Simulation summary

Bi3In4Sb [I4mm] | hybrid DFT (HSE06) | volume 30 Å³ per atom
Mn3P [I-4], +0.8% [001] uniaxial strain | DFT (PBEsol) | volume 11 Å³ per atom [experimental value: unstrained Mn3P (I-4): volume = 12.13 Å³/atom (diffraction)]
ordered Si0.5Ge0.3Sn0.2 [R3m] | GFN1-xTB (tight binding) | volume 25 Å³ per atom
Cu2Rh4Zr5Hf [I4mm] | PET-OMat-S (machine-learned potential) | volume 18 Å³ per atom
ordered Zr0.5Ti0.5N [P4/mmm] | OFR2 | volume 11 Å³ per atom
NbW2TiO8 [Cmm2] | DFT (r2SCAN) | volume 11 Å³ per atom
Au2BaO2 [I41/amd] | MACE-MPA-0 (machine-learned potential) | volume 19 Å³ per atom
Mg3CuSbF5 [P21] | r2SCAN+rVV10 | volume 13 Å³ per atom
Ti13Sc10N27 [C2/m] | DFT (r2SCAN) | volume 11 Å³ per atom
SnSi3 [P-4m2], -1.5% uniaxial strain along [100] | GFN1-xTB (tight binding) | volume 24 Å³ per atom
SnTa2O6 [P2/c] | DFT (r2SCAN) | volume 15 Å³ per atom [experimental value: SnTa2O6 (Cc): volume = 12.85 Å³/atom (diffraction)]
PbW2P [Cmm2] | r2SCAN+rVV10 | volume 17 Å³ per atom
Sc2CuO [R3m], biaxial ε_∥ = +3%, (0001) plane | DFT (PBEsol) | volume 15 Å³ per atom
GaCo5Mn6 [Cmmm] | DFT (r2SCAN) | volume 12 Å³ per atom
MoAs2 [C2/m], +4.5% uniaxial strain along [001] | MACE-MPA-0 (machine-learned potential) | volume 18 Å³ per atom [experimental value: unstrained MoAs2 (C2): volume = 16.77 Å³/atom (diffraction)]
natalyite (VNaSi2O6) | revPBE | volume 11 Å³ per atom [experimental value: volume = 10.70 Å³/atom (diffraction)]